crystal & space group & case & method & remark & result & measured \\
\hline
non-crystalline Hf25.2Ti4.8La4.1O66 & - & - & r2SCAN+rVV10 & a learned potential made the glass & ρ 8.30 g/cm³ & - \\
ordered BaSe0.8Te0.2 & I4/m & on the lattice of Sr5Se4Te & r2SCAN0 & - & theoretical VBM–CBM gap 3.14 eV & - \\
Ag4SnSb & P4/mmm & +1% biaxial strain in the (110) plane & PET-MAD-S 1.6 (machine-learned potential) & - & lowest zone-center optical phonon frequency (negative if imaginary) 39.31 cm⁻¹ & - \\
ScPt2Zn & I4/mmm & - & r²SCAN & - & phonon-induced electrical resistivity parallel to the basal plane at 300 K 18.88 μΩ·cm; phonon contribution to the c-axis resistivity at 300 K 3.515 μΩ·cm; EPC constant λ 0.195; mean free path of electrons at 300 K 17.75 nm & - \\
YSc8 & I4/mmm & (110) surface, 20.7 Å film & PBEsol & - & average DOS within approximately ±0.2 eV of the Fermi level 2.113 states/eV per atom & - \\
ordered AlAs0.25Sb0.75 & I-42m & - & HSE06 & - & formation enthalpy -0.36 eV/atom & - \\
Bi5SbWO12 & P1 & - & PBEsol & - & εs 47.5 & - \\
C4H6ClN3Zn & P2_1/c & - & r2SCAN+rVV10 shifted to the HSE06 gap & - & index of refraction at 589 nm along a principal axis tilted 38° from a 1.64; n (E ∥ b, λ = 589 nm) 1.67; n(589 nm) at 47° from c 1.75 & - \\
Mg4Pt3In & P4/mmm & - & HSE06 & doubtful: it includes the strain energy of another functional's geometry & formation enthalpy -0.77 eV/atom & - \\
cubic CuI(111)A/trigonal SrZn2P2(0001) heterointerface & - & - & r2SCAN+rVV10 with HSE06 band edges & - & valence-band edge of CuI above that of SrZn2P2 0.296 eV; conduction-band edge of CuI above that of SrZn2P2 1.41 eV & - \\
non-crystalline Si24.6Al10.5O64.9 & - & - & HSE06 & a learned potential made the glass & theoretical Eg (with band tails) 6.002 eV & - \\
InAl2GaBAs5 & Cm & - & PET-MAD-S 1.6 (machine-learned potential) & - & longitudinal sound velocity vl (polycrystalline) 5.230 km/s; transverse wave speed cT in a polycrystalline solid 3.061 km/s; elastic Debye temperature θD 362.0 K & - \\
CsCeSeS & P-6m2 & - & r2SCAN+rVV10 & - & energy above the ground-state hull 3 meV atom⁻¹; cohesive energy of the solid 4.80 eV/atom; mass density 4.82 g/cm³ & - \\
ordered K1.5Li0.5HfS3 & C2/m & - & r²SCAN & - & electric field gradient Vzz at Li 0.021 ×10²¹ V/m²; quadrupole asymmetry parameter for lithium 0.61; magnitude of the Li quadrupole coupling constant 0.020 MHz; highest nuclear quadrupole resonance frequency of lithium 0.011 MHz; electric field gradient Vzz at Hf 1.45 ×10²¹ V/m²; quadrupole asymmetry parameter for hafnium 0.17 & - \\
LiFeMo2O8 & P-1 & - & r2SCAN+U & - & atomic volume 13.3 Å³ per atom & volume 13.14 Å³/atom (173 K, diffraction) \\
Y12Cu6Ga & Im-3 & - & r²SCAN & - & absorptive part of the interband relative permittivity at 3 eV 8.5; absorptive part of the interband relative permittivity at 5 eV 5.3 & - \\
LiH4IO6·H2O & P-1 & - & r2SCAN+rVV10 & - & K0 37 GPa & - \\
hexagonal TaB2 & - & - & r²SCAN & - & elastic stiffness coefficient c33 455 GPa; elastic stiffness coefficient c44 220 GPa; elastic stiffness coefficient c66 238 GPa & - \\
KLa2TaO6 & C2/m & - & r²SCAN & - & F_vib(50 K) 56 meV atom⁻¹; F_vib(100 K) 54 meV atom⁻¹; F_vib(200 K) 41 meV atom⁻¹; F_vib(298 K) 21 meV atom⁻¹; F_vib(600 K) -80 meV atom⁻¹; F_vib(1000 K) -270 meV atom⁻¹ & - \\
Al4GeO8 & C2/m & - & HSE06 & - & formation enthalpy -2.81 eV/atom & - \\
Ni3(PO4)(P2O7) & P21/c & - & HSE06 & - & theoretical minimum direct energy gap 1.76 eV; mass density 3.72 g/cm³; decomposition energy ΔEd (compound minus competing phases) 81 meV atom⁻¹ & - \\
SrBeF4 & P21/c & electrons & r2SCAN + spin-orbit coupling & - & thermopower at 600 K for a doping level of 1e+18 cm⁻³ -506 uV/K; thermopower at 600 K for a doping level of 1e+19 cm⁻³ -310 uV/K; thermopower at 600 K for a doping level of 1e+20 cm⁻³ -132 uV/K & - \\
VNi(110) slab & P4/nmm & 10.4 Å film & r²SCAN & - & surface energy σ 2.53 J m⁻² & - \\
CsS2AtO8 & C2/m & - & r²SCAN & - & mean atoms-in-molecules (AIM) charge on Cs 0.93 e; mean atoms-in-molecules (AIM) charge on S 4.01 e; mean atoms-in-molecules (AIM) charge on At 1.87 e; mean atoms-in-molecules (AIM) charge on O -1.35 e & - \\
FeRh2 & Cm & - & r²SCAN & - & formation enthalpy -0.09 eV/atom & - \\
LiYSe2 & P-3m1 & - & TASK & - & hole effective mass (harmonic mean over directions) 0.491 m_0 & - \\
Y6C2Se2S & C2/m & - & r²SCAN & - & absorptive part of the interband relative permittivity at 3 eV 5.8; absorptive part of the interband relative permittivity at 5 eV 6.5 & - \\
wurtzite AlN & P63mc & C on N's site next to Zr on Al's site & r²SCAN & - & relative energy of the most stable configuration found at 3.08 Å separation (q = 0, closest pair set to zero) -0.26 eV; relative energy of the most stable configuration found at 3.64 Å separation (q = 0, closest pair set to zero) 0.35 eV; relative energy of the most stable configuration found at 4.37 Å separation (q = 0, closest pair set to zero) 0.55 eV & - \\
baghdadite (Ca3ZrSi2O9) & - & - & r²SCAN & - & constant-volume specific heat (Cv, 298 K) 0.652 kJ/(kg K) & - \\
CoMn2Br6 & C2/m & - & r2SCAN+U+rVV10 & - & atomic volume 26.2 Å³ per atom & - \\
CoZn13(001) slab & C2/m & terminated by half a layer of Zn, with 2 Zn beneath & r²SCAN & - & work function Φ 4.31 eV & - \\
C4H4CuO6 & P2_12_12 & - & r2SCAN+rVV10 & - & energy above the ground-state hull 160 meV atom⁻¹; cohesive energy of the solid 4.91 eV/atom; mass density 2.73 g/cm³ & - \\